First-principles data

[PET-OMat-S (machine-learned potential)] BeZn₃S₄ in P4̄3m: wavenumber of the lowest-lying optical phonon at the Brillouin zone centre (negative if imaginary) = 93.98 cm-1
[r2SCAN] cubic ReO₃ in Pm3̄m, 3 GPa: wavenumber of the lowest-lying optical phonon at the Brillouin zone centre (negative if imaginary) = 368.1 cm-1
[GFN1-xTB (tight binding)] fluorite-type NiSi₂: wavenumber of the lowest-lying optical phonon at the Brillouin zone centre (negative if imaginary) = 174.8 cm-1
[r2SCAN] monoclinic AlNbO4 in C2/m: wavenumber of the lowest-lying optical phonon at the Brillouin zone centre (negative if imaginary) = 124.9 cm-1, direction-averaged lattice contribution to the thermal conductivity at room temperature = 16.64 W/mK, mean κ_lat of the monoisotopic crystal at room temperature = 16.65 W/mK [expt.: thermal conductivity 2 W/(m K) (polycrystal, 90.6% dense, 298 K, laser flash with DSC heat capacity)]
[HSE06] Sr₂NH in P3̄m1, same cell size and shape as Ba₂NH: wavenumber of the lowest-lying optical phonon at the Brillouin zone centre (negative if imaginary) = -161.9 cm-1
[PET-OMat-S (machine-learned potential)] TaNb₃C₂As₂ in P3m1: wavenumber of the lowest-lying optical phonon at the Brillouin zone centre (negative if imaginary) = 94.18 cm-1
[MACE-MPA-0 (machine-learned potential)] Zr3Co2Cu3 in P-62m: wavenumber of the lowest-lying optical phonon at the Brillouin zone centre (negative if imaginary) = 106.0 cm-1
[PBEsol] La₆AsP₃Se₂ in C2, ε_biax = +0.8% in the (100) plane: wavenumber of the lowest-lying optical phonon at the Brillouin zone centre (negative if imaginary) = 89.22 cm-1
[PET-OMat-S (machine-learned potential)] Sc₂V₂SiGe in I4mm: wavenumber of the lowest-lying optical phonon at the Brillouin zone centre (negative if imaginary) = 141.6 cm-1
[HSE06] CsNa₂P in Pmmn: wavenumber of the lowest-lying optical phonon at the Brillouin zone centre (negative if imaginary) = 40.03 cm-1
[PET-OMat-S (machine-learned potential)] BeCdHgTe3 in P3m1: wavenumber of the lowest-lying optical phonon at the Brillouin zone centre (negative if imaginary) = 23.83 cm-1, direction-averaged lattice contribution to the thermal conductivity at room temperature = 1.251 W/mK, κ_lat ⊥ c at room temperature = 1.400 W/mK, κ_L along the c axis at room temperature = 0.951 W/mK, mean κ_lat of the monoisotopic crystal at room temperature = 1.259 W/mK
[PET-OMAD-S (machine-learned potential)] Na₂BaP₂ in I4/mmm: wavenumber of the lowest-lying optical phonon at the Brillouin zone centre (negative if imaginary) = 94.85 cm-1